Calculated properties

r2SCAN+rVV10 gives Ca2CoPt3Si4 [P-4m2] an average DOS within approximately ±0.4 eV of the Fermi level of 0.410 states/eV per atom, a degree of spin polarisation around E_F of 2.32 % and a largest single-site spin moment (m_max) of 1.000 μ_B. HSE06 with spin–orbit coupling predicts that In4Te3 [Pnnm] has a relaxation-time-normalized electrical conductivity of the undoped crystal parallel to the a axis at 300 K of 0.00017 ×10¹⁸ per Ω m s, a relaxation-time-normalized electrical conductivity of the undoped crystal parallel to the a axis at 600 K of 0.031 ×10¹⁸ per Ω m s, a relaxation-time-normalized electrical conductivity of the undoped crystal parallel to the a axis at 900 K of 0.27 ×10¹⁸ per Ω m s, a b-axis electrical conductivity per relaxation time σ/τ of the undoped material at 300 K of 0.00031 ×10¹⁸ per Ω m s, a b-axis electrical conductivity per relaxation time σ/τ of the undoped material at 600 K of 0.052 ×10¹⁸ per Ω m s and a b-axis electrical conductivity per relaxation time σ/τ of the undoped material at 900 K of 0.38 ×10¹⁸ per Ω m s. DFT (r2SCAN) gives Ba2Sr3GaAl5 [P-6m2] a ħω_p of 2.27 eV, a v_F,rms of 3.01 ×10⁵ m/s, a ρλ of 32.9 ×10⁻¹⁶ Ω m², an ω_p,min of 2.21 eV, a Drude plasma energy (maximum over directions) of 2.29 eV and a ρλ along the most favorable axis of 32.8 ×10⁻¹⁶ Ω m². r2SCAN+rVV10 gives Si–Se glass (27 at.% Si and 73 at.% Se) (remark: a learned potential made the glass) a mass per unit volume of 3.40 g/cm^3. DD-RSH-CAM predicts that a neutral Ta vacancy in TaPO5 [P4/nmm] (28-atom cell) (remark: doubtful: differences from other cells or methods may come from unequal k-meshes, smearings or other settings) has a largest single-site spin moment (m_max) of 1.897 μ_B. DFT (r2SCAN) gives La2Co2Ag [Cmmm] a DOS(E_F) of 0.54 per eV per atom. r2SCAN with HSE06 band edges gives a lithium atom occupying a magnesium lattice site in Ba2Mg(BO3)2 [R-3m] (remark: further charges may be stable) a zero-phonon line (ZPL) for electron capture at q = 0 of 5.65 eV, a relaxation energy for electron capture in charge state 0 of 1.20 eV, an average vibrational quantum for electron capture by a centre of charge 0 of 79 meV, a S (Huang–Rhys, lower bound) for e⁻ capture at q = 0 of 15.3, a classical activation energy for non-radiative electron capture by a centre of charge 0 of 4.13 eV and a peak photon energy emitted if electron capture by the 0 charge state is radiative of 4.45 eV. DFT (r2SCAN) gives MnFeCoGe [F-43m] an ε_2^inter(0.5 eV) of 34, an ε_2^inter(0.75 eV) of 42, an ε_2^inter(1 eV) of 23, an ε_2^inter(1.25 eV) of 23, an ε_2^inter(1.5 eV) of 23 and an ε_2^inter(2 eV) of 16. r2SCAN+rVV10 predicts that Cs3AmO2Cl4 [C2/c] has a saturation magnetisation μ_0M_s of 0.15 T. DFT (PBEsol) gives VCoGe [P63/mmc] (-2.4% (0001) biaxial strain) a minimum optical phonon frequency ω_min at the Γ point (imaginary modes negative) of -87.52 cm-1. r2SCAN with HSE06 band edges gives an arsenic atom occupying a silicon lattice site in 24R-silicon carbide (Wyck. 3a, frac. coords. 0 0 0.46, most defect-favoring growth limit) a formation energy (charge +1, Fermi level at VBM) of 0.07 eV and a formation energy (charge 0, Fermi level at VBM) of 2.61 eV. DFT (r2SCAN) gives Y5NS5 [C2/m] an E_f of -2.24 eV/atom. r2SCAN with spin–orbit coupling predicts that Sr2MgCrN4 [Pmmn] (remark: The undoped crystal's own electrons and holes change the coefficient by 10 μV/K or more up to 10¹⁸ per cm³ at 900 K, and the second set's often at heavier doping and lower temperature too. Those values hang on the gap, and on giving electrons and holes the same relaxation time. r2SCAN usually makes a gap too narrow. HSE06 gives these bands a gap of 1.97 eV) has an intrinsic thermopower at 600 K of -298 μV K⁻¹ and an intrinsic thermopower at 900 K of -206 μV K⁻¹. DFT (r2SCAN) predicts that Cu2ZrTe2S [C2/m] (at 300 K) has a κ_lat (a axis) of 2.5 W/(m·K), a b-direction phonon thermal conductivity k_ph of 4.4 W/(m·K) and a lattice thermal conductivity along [001] of 1.7 W/(m·K). hybrid DFT (HSE06) predicts that Cu2MgSiSeS3 [Cm] has a calculated smallest direct band-gap energy E_g,dir of 2.69 eV and a calculated electronic band gap E_g with SOC included of 2.68 eV. DFT (r2SCAN) predicts that V8Ga2C3N3 [P-3m1] has a DOS(E_F) of 0.47 per eV per atom. r2SCAN+rVV10 predicts that Cs2FeVSe4(100) [P4222] has a surface energy per unit area of 0.46 J/m2. DFT (r2SCAN) predicts that IrZn4 [I4/m] has a calculated electronic band gap E_g with SOC included of 0.00 eV. r2SCAN+rVV10 shifted to the HSE06 gap gives Rb2Y2ZrS6 [C2/m] a RI (long-wavelength limit) of 2.22, a high-frequency dielectric constant of 4.91, a real part of the complex refractive index at 589 nm of 2.35, an optical birefringence (λ → ∞) of 0.152, a Δn at 589 nm of 0.205 and an Abbe no. of 11. DFT (r2SCAN) gives Sr2Rh3PdAs4 [P-4m2] a shear modulus G of 35.8 GPa, a Young's modulus of 97.1 GPa, a ν of 0.36, a theoretical density of 7.74 g/cm^3, a bulk modulus of 112 GPa and a universal elastic anisotropy (A_U) of 0.83. In the lab, NdOCl (P4/nmm) shows a volume of 18.25 Å³/atom (diffraction). r2SCAN+rVV10 predicts that NdOCl [P4/nmm] has a volume per atom of 18.3 Å³/atom. DFT (r2SCAN) gives NbIr [P4/mmm] a DOS(E_F) of 0.75 per eV per atom. DFT-LDA predicts that AuCu2GeTe4 [Ama2] (remark: doubtful: it includes the strain energy of another functional's geometry) has an energy relative to the ordered I-42m structure of 10.38 meV atom⁻¹. DFT (r2SCAN) gives Hf4FeGa3 [Pmm2] a calculated electronic band gap E_g with SOC included of 0.00 eV.